RbSbSeS (Cc, monoclinic) by hybrid DFT (HSE06) -> computed band gap 2.19 eV
Bi₂O₂Se (I4/mmm, tetragonal), (101) surface plane, 11.1-Å-thick slab by HSE06@PBE -> surface electron affinity 2.99 eV
platinum germanide PtGe₂ (Fm3̄m, cubic) by DFT (r2SCAN) -> computed band gap 0.00 eV; vs expt.: PtGe2 (Pnnm): band gap = 0 eV (metallic, no gap)
NbSiC₂ (P3m1, trigonal) by DFT-PBEsol -> lowest optical phonon at the zone centre (negative if imaginary) 140.6 cm⁻¹
aluminum chromium oxide Al₂CrO₄ (Imma, orthorhombic) by DFT (r2SCAN) -> net magnetic moment 0.00 μB/atom
palladinite (PdO), external pressure of 5 GPa by DFT-PBE (remark: without LO-TO splitting) -> highest zone-center phonon frequency 583 cm-1; vs expt.: PdO (P42/mmc) at ambient pressure: highest zone-centre phonon = 651 cm⁻¹ (B1g, highest of Raman-active modes only, Raman scattering)
cubic perovskite CsCdF₃, biaxial ε∥ = +1%, (001) plane by DFT (LDA) -> volume 17.1 Å³/atom
zinc-blende BSb by HSE06@PBE -> computed band gap 1.23 eV
CaZnPF (R3̄m, rhombohedral) by DFT (r2SCAN) -> density 3.79 g/cm³, energy above competing phases 34 meV/atom, cohesive energy 4.04 eV/atom
alpha-quartz BeF2 (P3121), (0001) surface, 10.6 Å film by HSE06@PBE -> computed band gap 9.42 eV
Mg5Ag (Amm2) by DFT (r2SCAN) -> density 3.05 g/cm³, energy above competing phases 41 meV/atom, cohesive energy 1.95 eV/atom, states at Fermi level 0.27 per eV per atom
rhenium gallium silicide ReGaSi (P4/nmm, tetragonal) by r²SCAN+rVV10 -> density 11.64 g/cm³, energy above competing phases -64 meV/atom, cohesive energy 5.63 eV/atom
scandium hydride ScH₂ (Fm3̄m, cubic), at the lattice parameters of LuH₂ by DFT-PBE -> lowest optical phonon at the zone centre (negative if imaginary) 777.4 cm⁻¹
silver gold fluoride AgAuF₄ (I4/mcm, tetragonal) by DFT (r2SCAN) -> formation energy -1.29 eV/atom
Ruddlesden-Popper Sr3Cr2O7 (I4/mmm) by r²SCAN+U+rVV10 -> computed band gap 0.49 eV
L12 ScPt₃ (Pm3̄m, cubic), ε_[001] = +1.5%, uniaxial by PET-MAD-S 1.6 (machine-learned potential) (remark: without LO-TO splitting) -> highest zone-center phonon frequency 210 cm-1
ordered Sc₀.₅Al₀.₅N (P4̄m2, tetragonal) by DFT-PBEsol -> formation energy -1.51 eV/atom
CsGeBr₃ (Amm2, orthorhombic) by r²SCAN+rVV10 -> density 4.27 g/cm³, energy above competing phases -25 meV/atom, cohesive energy 3.09 eV/atom
r-BN, free-standing 2D crystal, thickness of 2 layers by DFT (LDA) -> cleavage energy 0.16 J/m2
rock-salt BaSe by DFT (LDA) -> bulk modulus 45 GPa; vs expt.: bulk modulus = 36 GPa (NaCl type, mean cation polyhedral modulus, equals crystal's by symmetry)
o-HfO₂ (Pca2₁, orthorhombic) by DFT-PBE -> density 10.22 g/cm³, cohesive energy 7.65 eV/atom; vs expt.: HfO2 (monoclinic, P21/c): cohesive energy = 7.81 eV per atom (atomization enthalpy at 298 K, thermochemical cycle); HfO2 (phase not stated): density = 10.01 g/cm³
K₂PoF₆ (P3̄1m, trigonal), window: 120 400 by DFT-PBEsol -> strongest Raman line between 120 and 400 cm⁻¹ 191 cm⁻¹, scattering efficiency of the strongest Raman line between 120 and 400 cm⁻¹ 51.8 10⁻⁹ per cm and steradian, scattering efficiency of all the Raman lines between 120 and 400 cm⁻¹, longitudinal ones aside 65.4 10⁻⁹ per cm and steradian, share of the strongest Raman line between 120 and 400 cm⁻¹ in the spectrum's area 31 %, highest vibration at Γ, without the longitudinal shift 502 cm⁻¹
IBr (Cmcm, orthorhombic) by r²SCAN+D4 -> formation energy -0.07 eV/atom; vs expt.: IBr (Cmc21): formation enthalpy = -10.5 kJ/mol (298 K)
Y2CuO4 (I4/mmm) by DFT (r2SCAN) -> density 5.90 g/cm³, energy above competing phases 29 meV/atom, cohesive energy 6.31 eV/atom
BiMgAsTe₄ (C2/m, monoclinic) by r²SCAN+rVV10 -> exfoliation energy 38.5 meV/Å², exfoliation energy without the dispersion term 22.3 meV/Å²
AgSiBTe4 (I-4) by DFT (r2SCAN) -> density 5.44 g/cm³, cohesive energy 3.23 eV/atom
MoSiC₂ (P4̄m2, tetragonal) by DFT-PBEsol -> volume 11.6 Å³/atom
Cs3Sn2Br9 (P3m1) by r²SCAN+rVV10 -> formation energy -1.42 eV/atom
ZnSe (Fm-3m) by PBE+D3(BJ) -> mean Fermi velocity 4.880 10⁵ m/s
Cd2HgS3 (I-4m2) by DFT-PBEsol -> volume 25.0 Å³/atom
Li₂SrGeS₄ (I4̄2m, tetragonal) by DFT (r2SCAN) -> volume 21.1 Å³/atom; vs expt.: volume = 20.73 Å³/atom (293 K, diffraction)
cesium praseodymium mercury selenide CsPrHgSe₃ (Cmcm, orthorhombic) by DFT-PBE -> volume 34.7 Å³/atom; vs expt.: volume = 31.99 Å³/atom (153 K, diffraction)